DFT results

Q: What does r2SCAN+U+rVV10 give for tetragonal Rb2VCl4F in P4/mmm, tetragonal?
A: The EFG tensor eigenvalue Vzz for Rb is -1.44 ×10²¹ V/m², the EFG asymmetry (Rb) is 0.39, the magnitude of CQ(Rb) is 4.64 MHz, the highest nuclear quadrupole resonance frequency of rubidium is 2.38 MHz, the EFG tensor eigenvalue Vzz for V is -8.20 ×10²¹ V/m² and the EFG asymmetry (V) is 0.46.

Q: What does r2SCAN + spin-orbit coupling give for FrTl3Cl4 in Cmmm?
A: The valence-band spin-splitting energy is 0.00 meV, the VB spin-splitting coefficient α is 0.00 eV Å, the spin-splitting energy ΔE (CB) is 0.00 meV and the spin-splitting parameter α of the conduction band is 0.00 eV Å.

Q: What does r2SCAN with HSE06 band edges give for a substitutional Zr impurity at the Ho site (ZrHo) in trigonal Li3HoSb2 in P-3m1, trigonal (growth conditions most conducive to defect formation)?
A: The midgap formation energy is 0.59 eV.

Task: estimate the PBEsol+D3(BJ) result for the rhombohedral MgAu4Zn2Al (10-10) surface in R-3m, rhombohedral (3.9 Å thick layer).
Answer: density of electronic states g(E) within roughly 0.2 eV on either side of the Fermi level 0.288 states/eV per atom

Q: What does r2SCAN+rVV10 give for rhombohedral LiTl2AsI6 in R3, rhombohedral?
A: The computed minimum direct band gap with spin-orbit coupling is 1.84 eV.

Task: estimate the LDA (VWN) result for rhombohedral PbCaS2 in R-3m, rhombohedral.
Answer: directionally averaged hole effective mass (harmonic mean) 0.324 m_e

Q: What does PET-OMat-S (machine-learned potential) give for rhombohedral SrFeBi2O6 in R3, rhombohedral (+3% strain applied along the [0001] axis)?
A: The volume is 15 Å3/atom.

Task: estimate the r2SCAN+rVV10 result for tetragonal Sr4BiAsO in I4mm, tetragonal.
Answer: distance to the convex hull 0.0 meV/atom, cohesive energy 4.13 eV atom⁻¹, ρ 5.23 g/cm3 and formation energy per atom including spin-orbit coupling -1.802 eV atom⁻¹

Q: What does r²SCAN give for 6H-zinc(II) selenide in P63mc, hexagonal (remark: signs depend on the cell's orientation)?
A: The e15 component of the piezoelectric stress tensor is -0.02 C/m2, the e31 component of the piezoelectric stress tensor is -0.02 C/m2 and the e33 component of the piezoelectric stress tensor is 0.01 C/m2.

Task: estimate the r2SCAN + spin-orbit coupling result for tetragonal MnPd7Bi2As2 in I4/mmm, tetragonal.
Answer: spin contribution to the magnetization 0.22 T

Q: What does r²SCAN give for triclinic Fe2Co in P-1, triclinic?
A: The ΔEf is -0.1 eV atom⁻¹.

Task: estimate the r²SCAN result for trigonal CsNO2 (cesium nitrite) in P3121, trigonal.
Answer: electron effective mass mn* (density of states) 12 m_e, 300 K effective density of conduction-band states NC 1e+21 cm^-3, E_CB2 − E_CB1 0.06 eV, valence-band hole effective mass 5.4 m_e, density of states effective mass of holes 5.4 m_e and 300 K effective density of valence-band states NV 3.1e+20 cm^-3

Q: What does r²SCAN give for tetragonal Ti5PdZn2 in I4/mmm, tetragonal?
A: The nearest-neighbour bond length d(Ti–Pd) is 2.75 Å, the smallest titanium–titanium separation d_min is 2.75 Å and the smallest zinc–zinc separation d_min is 2.75 Å.

Q: What does r2SCAN+U give for dwornikite (NiSO4·H2O)?
A: The shear modulus is 33.7 GPa, the Young's modulus of elasticity is 86.9 GPa, the Poisson's ratio ν is 0.29, the ρ is 3.34 g/cm3, the bulk modulus is 63.4 GPa and the A^U is 0.89.
Measurements on it find a density of 3.357 g/cm³ (monoclinic, 293 K, X-ray density, powder X-ray diffraction) and a bulk modulus of 60 GPa (monoclinic kieserite type (alpha), high-pressure crystallography).

Q: What does r2SCAN + spin-orbit coupling give for free carriers (electrons) in orthorhombic distrontium germanide (remark: The undoped crystal's own electrons and holes change the coefficient by 10 μV/K or more up to 10¹⁹ per cm³ at 900 K, and the second set's often at heavier doping and lower temperature too. Those values hang on the gap, and on giving electrons and holes the same relaxation time. r2SCAN usually makes a gap too narrow)?
A: The maximum S²σ/τ at 600 K is 26 ×10¹⁰ W/(m K² s) and the maximum S²σ/τ at 900 K is 39 ×10¹⁰ W/(m K² s).

Q: What does HSE give for triclinic Ba4Cu2Au in P-1, triclinic (chemically ordered, P-1)?
A: The computed bandgap is 0.0 eV.

Q: What does r2SCAN+rVV10 give for I4/mmm Na4OI2(001) on P42/ncm AuBr(001)?
A: The ideal work of separation (W_sep) is 0.158 J/m2, the minimum interfacial distance is 3.51 Å and the interfacial dipole is -0.0587 eV.

Task: estimate the r2SCAN+rVV10 result for rhombohedral Na8OI3Br3 in R-3m, rhombohedral.
Answer: distance to the convex hull 54 meV/atom, cohesive energy 2.93 eV atom⁻¹, ρ 3.11 g/cm3 and formation energy per atom including spin-orbit coupling -1.539 eV atom⁻¹

Q: What does r²SCAN give for rhombohedral Sc4Ru2PdSn in R-3m, rhombohedral?
A: The mean Sc Bader volume is 10.7 Å^3, the mean Ru Bader volume is 25.7 Å^3, the mean Pd Bader volume is 23.5 Å^3 and the mean Sn Bader volume is 26.4 Å^3.

Task: estimate the r²SCAN result for CuPd3F9 in Cc.
Answer: volume 15 Å3/atom

Q: What does r2SCAN+U shifted to the HSE06 gap give for tetragonal Mg30MnVO32 in P4/mmm, tetragonal?
A: The long-wavelength refractive index is 1.72, the ε_inf is 2.96, the n(589 nm) is 1.74, the long-wavelength refractive-index anisotropy is 0.001, the birefringence Δn at 589 nm is 0.001 and the Abbe number Vd is 59.

Q: What does HSE give for tetragonal Cs2InCl5 in I4mm, tetragonal (remark: doubtful: it includes the strain energy of another functional's geometry)?
A: The ΔEf is -1.7 eV atom⁻¹.

Task: estimate the HSE result for vacancy-assisted diffusion of substitutional N on O sites in rhombohedral LiTaO3 (lithium tantalate) in R3c, rhombohedral (rhombohedral, 1+ charge state).
Answer: migration barrier in the (0 0 1) plane 1.86 eV and peak energy of the highest guest-atom jump 1.86 eV

Q: What does r²SCAN give for AlAsO4 in Cmmm (at 300 K)?
A: The median heat-carrier speed in the least thermally conductive direction is 3.4 km/s and the median lifetime of phonons carrying heat along the worst-conducting direction is 12 ps.

Q: What does r²SCAN give for rhombohedral K6InF12 in R-3, rhombohedral?
A: The magnetic moment per atom is 0.2 μ_B/atom.

Task: estimate the SevenNet-0 (machine-learned potential) result for rhombohedral NaVS2 in R3m, rhombohedral (+2% strain applied along the [11-20] axis) (remark: not the ground state).
Answer: volume 18 Å3/atom
Measurements on unstrained NaVS2 (R3m) find a volume of 16.98 Å³/atom (diffraction).

Q: What does r²SCAN give for rhombohedral ScInO3 in R-3, rhombohedral?
A: The ρ is 5.65 g/cm3, the energy relative to competing phases is 37 meV/atom and the cohesive energy is 5.81 eV atom⁻¹.

Q: What does r2SCAN+U give for Ba3V4(PO4)6 in P21?
A: The volume is 13 Å3/atom.

Task: estimate the r²SCAN result for orthorhombic Y2RhGe in Amm2, orthorhombic.
Answer: density of electronic states g(E) within roughly 0.2 eV on either side of the Fermi level 0.664 states/eV per atom and average Fermi velocity 3.294 10⁵ m/s

Task: estimate the rVV10 result for monoclinic C5FeSe5 in C2/c, monoclinic.
Answer: directionally averaged hole effective mass (harmonic mean) 1.119 m_e

Task: estimate the BEEF-vdW result for tetragonal BiSeO in I4/mmm, tetragonal.
Answer: directionally averaged hole effective mass (harmonic mean) 0.650 m_e

Q: What does r2SCAN+rVV10 shifted to the HSE06 gap give for rhombohedral PbIn2Br6 in R3, rhombohedral?
A: The n(E ⊥ c) at 589 nm is 2.26 and the refractive index nc at 589 nm is 2.24.